{"compound": "PtPS", "space_group": "P2_13, cubic", "method": "MS-B86bl", "calculated band gap E_g [eV]": 0.0}
{"compound": "C13H10F3N3O2", "space_group": "P-1, triclinic", "method": "r2SCAN+rVV10", "number of electrons in occupied 2p states per C atom": 2.6, "VBM-referenced center of mass of the occupied C 2p partial DOS [eV]": -5.25, "number of electrons in occupied 1s states per H atom": 0.6, "VBM-referenced center of mass of the occupied H 1s partial DOS [eV]": -6.40, "number of electrons in occupied 2p states per O atom": 4.8, "VBM-referenced center of mass of the occupied O 2p partial DOS [eV]": -3.71}
{"compound": "Sn2VSe6", "space_group": "R-3, rhombohedral", "method": "r2SCAN+D3(BJ)", "remark": "not the ground state; doubtful", "mean density of states in a window of roughly ±0.2 eV centred on E_F [states/eV per atom]": 0.434, "G_H [GPa]": 18.88, "Young's modulus (Voigt–Reuss–Hill average) [GPa]": 48.33, "elastic stiffness coefficient c11 [GPa]": 109.9, "elastic stiffness coefficient c12 [GPa]": 33.05, "elastic stiffness coefficient c13 [GPa]": 22.45}
{"compound": "ZnCu2SiSe2S2", "space_group": "C2, monoclinic", "system": "point defect V_S", "method": "r2SCAN with HSE06 band edges", "remark": "further charges may be stable", "acceptor ionization energy (0/1-) [eV]": 1.37, "(0/1-) acceptor level below the conduction band [eV]": 0.69, "(1-/2-) double acceptor level above the valence band [eV]": 1.83, "(1-/2-) double acceptor level below the conduction band [eV]": 0.22}
{"compound": "ZrIrP", "space_group": "Pnma", "system": "193Ir Mössbauer spectrum", "method": "r2SCAN meta-GGA", "δ(Ir) relative to metallic Ir [mm/s]": -0.76}
{"compound": "a-SiAlPOx (Si:Al:P = 40:30:30)", "method": "r2SCAN meta-GGA", "remark": "a learned potential made the glass", "low-frequency dielectric constant": 4.48}
{"compound": "Sr6InCrB6O18", "space_group": "R-3, rhombohedral", "system": "T = 300 K", "method": "r2SCAN+U", "κ_ph [W m⁻¹ K⁻¹]": 2.8, "lattice thermal conductivity κ_l in the absence of isotopic disorder [W m⁻¹ K⁻¹]": 2.8, "lattice thermal conductivity at a crystallite size of 100 nm [W m⁻¹ K⁻¹]": 2.1, "lattice thermal diffusivity α_L [mm²/s]": 1.2, "isochoric heat capacity Cv [MJ/(m³ K)]": 2.33, "mode-heat-capacity-weighted average anharmonic linewidth as a percentage of frequency": 2.1}
{"compound": "La2AuO2", "space_group": "I4/mmm", "method": "r2SCAN meta-GGA", "elastic tensor component C11 [GPa]": 133, "elastic tensor component C12 [GPa]": 51.3, "elastic tensor component C13 [GPa]": 40.3, "elastic tensor component C33 [GPa]": 107, "elastic tensor component C44 [GPa]": 6.8, "elastic tensor component C66 [GPa]": 52.6}
{"compound": "Ru2SrO6", "space_group": "P-31m, trigonal", "system": "(10-10) in-plane biaxial strain of -0.8%", "method": "r2SCAN meta-GGA", "wavenumber of the lowest-lying optical phonon at the Brillouin zone centre (negative if imaginary) [cm-1]": 102.4}
{"compound": "R-3m LiRhO2(0001)/Pm-3m SrTiO3(110) stack", "method": "r2SCAN+rVV10 with HSE06 band edges", "valence band offset E_v(LiRhO2) − E_v(SrTiO3) [eV]": 2.10, "conduction band offset E_c(LiRhO2) − E_c(SrTiO3) [eV]": 2.14}
{"compound": "Cd4Se3Te", "space_group": "Cm, monoclinic", "system": "+2.4% biaxial (100) strain at constant perpendicular cell length", "method": "r2SCAN meta-GGA", "harmonic average of the effective mass of holes over crystal directions [m0]": 0.263, "energy relative to the unstrained structure [meV per atom]": 10.30, "mean biaxial stress (tension positive) [GPa]": 2.370}
{"compound": "Ru4TiSc3", "space_group": "R-3m, rhombohedral", "method": "r2SCAN meta-GGA", "elastic shear modulus [GPa]": 69.9, "Young's modulus of elasticity [GPa]": 184, "Poisson coefficient": 0.32, "mass density [g/cc]": 7.74, "inverse volume compressibility [GPa]": 169, "universal anisotropy factor A_U": 0.53}
{"compound": "Li2Sr3Sn2", "space_group": "Immm", "method": "r2SCAN meta-GGA", "formation enthalpy [eV/atom]": -0.4}
{"compound": "C5H5N5O2", "space_group": "P-1, triclinic", "method": "r2SCAN+rVV10", "distance to the convex hull [meV per atom]": 483, "atomisation energy per atom [eV/atom]": 4.66, "mass density [g/cc]": 1.68}
{"compound": "α-tantalum metal", "method": "r2SCAN meta-GGA", "zero-point volume expansion [% of volume]": 0.17, "mean atomic volume V_at (T = 300 K) [Å3/atom]": 18.16, "density ρ at T = 300 K [g/cc]": 16.55, "bulk modulus without zero-point or thermal effects [GPa]": 201, "bulk modulus B at 0 K [GPa]": 200, "bulk modulus B at 300 K [GPa]": 198, "experiment": "volume 18.01 Å³/atom (diffraction), density 16.6 g/cm³ (bulk), bulk modulus 200 GPa (bcc)"}
{"compound": "KAgCd2Br6", "space_group": "C2/c", "method": "r2SCAN+rVV10", "distance between the nearest silver and bromine atoms [Å]": 2.59, "distance between the nearest cadmium and bromine atoms [Å]": 2.59, "distance between the nearest potassium and bromine atoms [Å]": 3.16}